Computed values

Calculations on ZnNiC4N4 (space group P42/mcm) with r²SCAN yield a total (electronic + ionic) dielectric constant of 3.5. Calculations on Ir8Eu4As7 (space group P21/m) with r²SCAN yield a net magnetization of 0.00 μ_B/atom. With a Pourbaix diagram (r²SCAN, with tabulated energies of ions and oxides), we obtain for Hf3AlC2 MAX phase (space group P63/mmc) (pH: 7) an energy above the Pourbaix hull at pH = 7 and E = 1.23 V of 7.58 eV/atom, a mole fraction of constituent elements other than O and H leached or evolved as gas at 1.23 V, pH 7 of 33 % and a volume ratio of oxygen-containing solid products to the parent phase at pH 7 and 1.23 V of 1.6. Calculations on PbAlO(BO3) (space group Pnma) (at 600 K) with r²SCAN yield a size of cubic forces relative to harmonic forces in per cent for classical thermal motion of 17, a percentage contribution of four-phonon processes to the scattering of heat-carrying phonons of 9 and a percent of lattice heat conduction due to interband phonon tunneling of 24. With BEEF-vdW, we obtain for Fe5Tb3O12 (space group Ia-3d) (remark: 4f moments left out) a net magnetization of 0.25 μ_B/atom. When it is measured, the saturation moment per atom is 0.91 μB (garnet, saturation moment at 0 K). With r²SCAN with HSE06 band edges, we obtain for H_i in Pt3MgO6 (space group Cmmm) (in equilibrium with the competing phases the host would decompose into) a defect formation energy of the +1 charge state for E_F at the valence band edge of 0.65 eV and a defect formation energy of the 0 charge state for E_F at the valence band edge of 1.85 eV. With MGGAC, we obtain for HfRb4Se4 (space group I-42m) (+1.5% (001) biaxial strain) a calculated bandgap of 3.25 eV. With r²SCAN, we obtain for SrPtZn2Ga (space group Imm2) an absolute value of eQV_zz/h at the gallium nucleus of 10.3 MHz and a highest nuclear quadrupole resonance frequency of gallium of 5.39 MHz. Calculations on AlBeMnMo2Nb2Si (space group P4/mbm) with r²SCAN yield a site magnetic moment (max.) of 2.91 μ_B, a saturation magnetization of 0.00 T, a modulus of the electron spin polarization P(E_F) of 0.00 % and a ferromagnetic stabilization energy relative to the lowest competing magnetic order of -32 meV per magnetic atom. Calculations on the (P_Ge–Ga_Si) defect complex in zincblende Si0.5Ge0.5 (atomically ordered alloy) with HSE yield a binding energy E_b for Fermi energy at the valence band edge (energy released on pairing) of 0.68 eV, a binding energy E_b for Fermi energy at mid-gap (energy released on pairing) of 0.68 eV, a binding energy E_b for Fermi energy at the conduction band edge (energy released on pairing) of 0.68 eV and a binding energy E_b for neutral pair from neutral constituents (energy released on pairing) of 1.78 eV. With r²SCAN, we obtain for an excess electron self-trapped as a small polaron in Mg3BO3F3 (space group P63/m) an energy gain upon self-trapping of 1.31 eV, a trap level below the conduction band edge of 4.18 eV, an energy cost of the lattice distortion of 2.87 eV and a hopping energy barrier E_hop of 1.15 eV. With r²SCAN, we obtain for Bi2Pt4Hf3Sb2 (space group I-42m) an electron density-of-states effective mass of 0.34 m0, a CB effective density of states at room temperature of 5e+18 per cm³, an energy difference between the first and second conduction bands of 0.54 eV, a m_h of 0.39 m0, a hole DOS mass m_dh of 1.4 m0 and a VB effective density of states at room temperature of 4.2e+19 per cm³. With r²SCAN+rVV10, we obtain for tetragonal MgF2 (100)/hexagonal WC (10-10) (remark: an idealized interface; this method failed its lab check) an inverse interfacial capacitance density in the static limit of -1.6 m²/F and an added EOT (electronic + ionic response) of -0.5 angstrom. Calculations on Bi2PdHfSe6 (space group P-3m1) with r²SCAN+rVV10 yield a formation energy from the elements of -0.66 eV/atom. With r²SCAN+rVV10, we obtain for non-crystalline SiB5.6C13.4 (2.778 g/cc) (remark: a learned potential made the glass) a c_v (harmonic, 100 K) of 0.118 J/(g K), a c_v (harmonic, 150 K) of 0.276 J/(g K), a c_v (harmonic, 200 K) of 0.459 J/(g K), a c_v (harmonic, 250 K) of 0.643 J/(g K), a c_v (harmonic, 300 K) of 0.817 J/(g K) and a c_v (harmonic, 400 K) of 1.11 J/(g K). Calculations on cubic TiC (100)/tetragonal Hf2Si (001), lattice match 2 with r²SCAN+rVV10 yield a work of separation per unit area of 4.00 J m⁻², a shortest interatomic distance across the interface of 2.25 angstrom and a contact potential difference V_CPD of 0.140 eV. With r²SCAN+rVV10, we obtain for tetragonal AlInAs2 (112) [zincblende (110)]/tetragonal ZnGeAs2 (110), lattice match 2 a work of separation per unit interface area of 1.61 J m⁻², a shortest interatomic distance across the interface of 2.41 angstrom and an interfacial dipole shift of -0.17 eV. Calculations on MgK4Br6 (space group R-3c) with r²SCAN+rVV10 yield an absolute value of eQV_zz/h at the bromine nucleus of 67.3 MHz and a highest nuclear quadrupole resonance frequency of bromine of 34.2 MHz. Calculations on Cr2CoSe3S (space group Cm) (temperature: 600 K) with r²SCAN yield a lattice thermal conductivity along the a axis of 1.3 W/(m·K), a κ_L along b of 2.3 W/(m·K) and a lattice thermal conductivity κ_l in the c direction of 1.9 W/(m·K). Calculations on Ba4Zn3Ga2 (space group C2/m) with r²SCAN yield a stiffness matrix element C11 of 32.4 GPa, a stiffness matrix element C12 of 14.9 GPa, a stiffness matrix element C13 of 21.7 GPa, a stiffness matrix element C22 of 60.1 GPa, a stiffness matrix element C23 of 13.5 GPa and a stiffness matrix element C33 of 35.7 GPa. Calculations on hexagonal NbB2 (10-11)/hexagonal Al5C3N (0001) with r²SCAN+rVV10 (remark: this method failed a lab check: work of separation) yield a work of separation per unit area of 1.50 J m⁻². With r²SCANh, of the electrons alone, at long wavelengths, we obtain for MoNbLiO6 (space group R3) a birefringence δ of 0.492 and an index of refraction (n) of 2.014. Calculations on Li_Zn in ordered ZnSn0.5Si0.5P2 (space group I-4) (growth environment most conducive to this defect, lattice site 2c (0, 0.5, 0.25)) with r²SCAN with HSE06 band edges yield a defect formation energy of the 0 charge state for E_F at the valence band edge of 1.24 eV and a defect formation energy of the -1 charge state for E_F at the valence band edge of 1.28 eV. With TASK, we obtain for Al3ScC3 (space group P63/mmc) a TASK-calculated energy separation between the lowest direct gap and the fundamental gap of 1.47 eV. With r²SCAN, we obtain for AlGaNiFe (space group F-43m) a colour parameter L* of 80, a color coordinate a* of -2, a color parameter b* of 16 and a chroma C* of 16. With Boltzmann equation in r²SCAN+U, we obtain for Zn2NiSeO6 (space group C2/c) a relative contribution of phonon coherences to the lattice thermal conductivity at room temperature (BTE, r2SCAN+U) of 3.00 % and a mean relative phonon linewidth at room temperature (BTE, r2SCAN+U) of 1.61 %. With r²SCAN, we obtain for PdCu5 (space group Cmmm) a V/N of 12.1 Å^3/atom. With HSE, we obtain for Nb3LaO9 (space group C2/m) a high-frequency dielectric constant of 4.94, an index of refraction (n) of 2.22, a birefringence δ of 0.063, a sub-bandgap reflectance of 0.144 and an electronic dipole polarizability of 24.9 Å³ per formula unit. With r²SCAN+rVV10, we obtain for Sr3InP3 (space group Pnma) (at 300 K) a lattice contribution to the thermal conductivity along a within one grain of size 100 nm of 0.96 W/(m·K), a κ_L along b in a single 100 nm grain of 2.4 W/(m·K) and a c-axis lattice thermal conductivity of a single 100 nm grain of 1.2 W/(m·K). Calculations on ZrMgSc2C (space group P4/mmm) with r²SCAN yield an absorptive part of the interband relative permittivity at 0.5 eV of 28, an absorptive part of the interband relative permittivity at 0.75 eV of 22, an absorptive part of the interband relative permittivity at 1 eV of 19, an absorptive part of the interband relative permittivity at 1.25 eV of 18, an absorptive part of the interband relative permittivity at 1.5 eV of 17 and an absorptive part of the interband relative permittivity at 2 eV of 16. With r²SCAN, we obtain for YScAg4 (space group P4/mmm) an optical reflectivity R at 450 nm of 46 %, an optical reflectivity R at 550 nm of 52 %, an optical reflectivity R at 633 nm of 50 % and an optical reflectivity R at 650 nm of 51 %. With r²SCAN, we obtain for PaReAl2 (space group P21/m) a calculated bandgap of 0.00 eV.